DFT results

According to r²SCAN+rVV10, KCaTmBr₆ (P-31c, trigonal) has a valence-band hole effective mass within the ab plane of 15 m0 and a hole effective mass along the c axis of 1.4 m0.

According to DFT (r2SCAN), CaCo₄Sb₁₂ (Im-3, cubic) has a distance between the nearest cobalt and antimony atoms of 2.55 Å and a distance between the nearest calcium and antimony atoms of 3.40 Å.

At the r²SCAN+rVV10 level, C₁₇H₁₁ClO₂ (P2₁, monoclinic) shows a main component Vzz of the EFG tensor at Cl of 35.5 ×10²¹ V/m², a Cl-site field-gradient asymmetry parameter of 0.16, a Cl quadrupolar coupling constant CQ (absolute value) of 70.2 MHz and a Cl NQR frequency ν_NQR (highest line) of 35.2 MHz.

At the DFT (LDA) level, a film, in (100) orientation, of Ba₂In₃Bi₂ (film thickness ~12 Å, plane indexed on the ordered lattice) shows a WF of 3.48 eV.

According to HISS, a neutral yttrium vacancy (V_Y) in Y₂Hf₂N₃ (C2/m, monoclinic) (35-site supercell) has a DOS near EF (about ±0.4 eV) of 0.289 states/eV per atom.

At the DFT (r2SCAN) level, Sr₂RhAuC (P4/mmm, tetragonal) shows a V/N of 23.0 Å³ per atom.

According to DFT (r2SCAN), the (100) face of Ca₂Ga₃ (Fdd2, orthorhombic) has a WF of 3.33 eV.

At the DFT (LDA) level, In₂SnBr₂I₂ (C2/m, monoclinic) (remark: doubtful: it includes the strain energy of another functional's geometry) shows an E_f of -0.79 eV per atom.

At the HSE06+SOC level, p-type transport in SrGe₂O₅ (C2/c, monoclinic) shows a thermopower at 300 K for a doping level of 1e+18 cm⁻³ of 714 uV/K, a thermopower at 300 K for a doping level of 1e+19 cm⁻³ of 516 uV/K, a thermopower at 300 K for a doping level of 1e+20 cm⁻³ of 320 uV/K and a thermopower at 300 K for a doping level of 1e+21 cm⁻³ of 137 uV/K.

According to r²SCAN with HSE06 band edges, phosphorus-site oxygen (O_P) in AlGeP (P3m1, trigonal) (position 1c, fractional coordinates 2/3, 1/3, 0.41, growth conditions minimizing the defect's E_f) has a formation energy with the Fermi level at midgap of 2.38 eV.

According to DFT (r2SCAN), MgZr₂Cu (P4mm, tetragonal) has an E_f of -0.07 eV per atom.

At the B3LYP level, Bi₂MnTe₄ (R-3m, rhombohedral) (remark: it relaxed far from the starting structure; from a calculation that gave no moduli) shows a c11 of 40.3 GPa, a c12 of 15.7 GPa, a c13 of 0.0 GPa, a c33 of 0.1 GPa, a c44 of 0.1 GPa and a c66 of 12.3 GPa.

At the PBEsol+DMFT at 600 K, paramagnetic level, jacobsite (MnFe₂O₄) shows a largest instantaneous local magnetic moment along one axis from DMFT of 4.80 μ_B, a largest persistent on-site moment along one axis in the paramagnetic DMFT solution of 4.78 μ_B and a paramagnetic DFT+DMFT gap of 4.56 eV. When MnFe2O4 (Fd-3m) is measured, the optical gap is 1.5 eV (nanostructure, 6 nm, diffuse reflectance).

According to r²SCAN+rVV10, CdTl2GePo4 (I-42m) has a modulus of elasticity in shear of 12 GPa and an elastic modulus (E) of 32 GPa.

According to optPBE-vdW, a film, in (11-20) orientation, of In₂CoNiSb₂ (roughly 9 Å in thickness, a {110} face of the cubic parent, outermost cobalt substituted with copper) has a DOS near EF (about ±0.2 eV) of 0.364 states/eV per atom.

According to DFT (r2SCAN), Cu12GaAl3 (P4/mmm) has a bulk modulus K of 151 GPa.

At the r²SCAN+rVV10 level, PtTe (P4₂/mmc, tetragonal) shows a C11 of 146 GPa, a C12 of 34.0 GPa, a C13 of 97.0 GPa, a C33 of 223 GPa, a C44 of 8.5 GPa and a C66 of 2.4 GPa.

At the DFT (r2SCAN) level, LiBSe₂ (I-42d, tetragonal) shows a unit-cell edge length a of 5.681 Å, a cell length c of 8.796 Å, a density of 4.111 g/cm3, a mean distance to the closest neighbouring atom of 2.193 Å and a Se–neighbour distance averaged over the 2 closest atoms of 2.077 Å.

According to DFT (r2SCAN), La₃LuO₆ (R3, rhombohedral) has a density of 6.96 g/cm3, an energy above the convex hull of competing phases of 62 meV/atom and a cohesive energy Ec of 6.99 eV per atom.

At the HSE06+D3(BJ) level, CI₃F (Pnma, orthorhombic) (remark: doubtful) shows a reciprocal of the direction-averaged inverse hole effective mass of 1.160 m0.

According to r²SCAN+rVV10 shifted to the HSE06 gap, Cs2CuAuI6 (I4/mmm) has a calculated onset energy in excess of the band gap Eg of 0.03 eV, an energy at which direct absorption first reaches 10 per micrometre of 1.11 eV, an absorption coefficient at 589 nm from direct transitions of 36 per μm and an ideal PCE at 0.5 μm absorber thickness (direct transitions only) of 31.0 %.

According to DFT-PBEsol, CdMnCr₄Se₈ (F-43m, cubic) (same cell size and shape as MgMnCr₄Se₈) (remark: without LO-TO splitting) has a highest-frequency Γ mode without LO–TO splitting of 299 cm-1.

According to r²SCAN+rVV10, cubic SrHg (111) on an orthorhombic AlInN₂ (010) [wurtzite (10-10)] substrate has a shortest nearest-neighbour distance across the interface of 2.42 Å and an interfacial dipole of -1.38 eV.

At the DFT-PBEsol level, BaVN₃ (Cmcm, orthorhombic) shows an E_f of -0.94 eV per atom.